Simulation summary

Formula & Space group & System & Functional & Computed band gap [eV] & observed \\
\hline
ScSe & F-43m & - & PBEsol & 0.00 & - \\
Cs3InAs2 & Ibam & - & r²SCAN+rVV10 & 0.82 & - \\
vacancy-ordered double perovskite Cs2TeBr6 & - & - & r²SCANh & 2.72 & optical gap 2.2 eV (optical) \\
Mn7F18 & P-1, No. 2 & - & HSE06 & 0.60 & - \\
2H-NbSe2 & - & - & HSE06 & 0.00 & band gap 0 eV (2H, a metal, no gap) \\
AcSbBr6 & C2/m, No. 12 & - & HSE06 & 3.24 & - \\
Zn3Hg2Se5 & P2_1, No. 4 & - & HSE06 & 1.32 & - \\
ZnSb2O6 & C2/m, No. 12 & at 15 GPa & r2SCAN & 1.41 & ZnSb2O6 (tri-rutile, P42/mnm) at ambient pressure: band gap 3.38 eV (single crystal, optical absorption) \\
Sr6BiAl(BO3)6 & R-3 & - & GW (G0W0@r²SCAN) & 6.75 & - \\
Ta2O5 & Cmmm, No. 65 & - & vdW-DF2 & 2.04 & Ta2O5 (phase not stated): band gap 3.85 eV (crystalline) \\
Au3RbS2 & P-3m1, No. 164 & - & HSE06 & 2.60 & - \\
Y5Bi4Sb & Immm & - & HSE06 & 0.00 & - \\
ZnCaLi2Sb2 & P-4m2, No. 115 & - & HSE06 & 1.21 & - \\
HfW2TiO8 & Imm2 & on the lattice of HfZr2TiO8 & LDA & 0.00 & - \\
CoGa2 & Fddd & - & r2SCAN & 0.00 & - \\
zincblende ZnSe & - & - & GW (G0W0@r²SCAN) & 2.76 & band gap 2.58 eV (298 K, direct) \\
GaInZn4O7 & P6_3/mmc, No. 194 & +2% uniaxial strain along [1-100] & HSE06 & 2.74 & GaInZn4O7 (amorphous): optical gap 2.85 eV (298 K, nominal target composition, film Zn content differs, Tauc plot) \\
Ga4ZrC4 & P-3m1, No. 164 & - & r2SCAN & 0.00 & - \\
HfSnS2Te2 & P-3m1 & - & rVV10 & 0.00 & - \\
Zn3Mg2S2Te3 & R3m, No. 160 & - & HSE06 & 1.59 & - \\
Ta2ZnO6 & C2, No. 5 & +1.2% biaxial strain in the (001) plane & LAK & 4.41 & unstrained Ta2ZnO6 (Pbcn): band gap 4.36 eV \\
Rb4BeAs2 & R-3m & - & HSE06 & 1.44 & - \\
LaH2Br & R-3m, No. 166 & at 1.5 GPa & LDA & 2.09 & - \\
LiEuPSe4 & Ama2 & on the r2SCAN+rVV10 structure & r²SCAN+U, with Eu²⁺ and U = 5 eV & 1.18 & band gap 2.0 eV \\